Simulation summary

compound  space group  case  expt.  functional  formation energy [eV per atom]
CdGa24P24S  R3m  NSP calculation  -  r2SCANh  -0.55
ordered LiIn0.5Ga0.5Te2  I-4  -  -  r2SCAN+rVV10  -0.73
Ag3NbNiO5  P4mm  -  -  r2SCAN+U  -1.16
FrHgLiSe2  I-4m2  -  -  SCAN  -1.01
Rb5Hg2F12  C2/m  -  -  r2SCAN  -2.10
Zr2Au3  P4/nmm  -  -  HSE06  -0.61
Al2Ir2MgNiZr3  Amm2  -  -  PET-OMat-S (machine-learned potential)  -0.73
CaMnCoAs2  Cm  -  -  r2SCAN  -0.67
Co2IrPtZr8  P4212  (2,2) superlattice  -  PBEsol  -0.49
MgBr2 (magnesium bromide)  R-3m  -  MgBr2 (P-3m1): formation enthalpy -524.2 kJ/mol, or -1.811 eV/atom (powder, 298 K, solution calorimetry)  r2SCAN+D3(BJ)  -1.91
Ti3V3Au2  R32  -  -  r2SCAN  -0.28
Br4NaTl  P212121  -  -  r2SCAN+rVV10  -0.97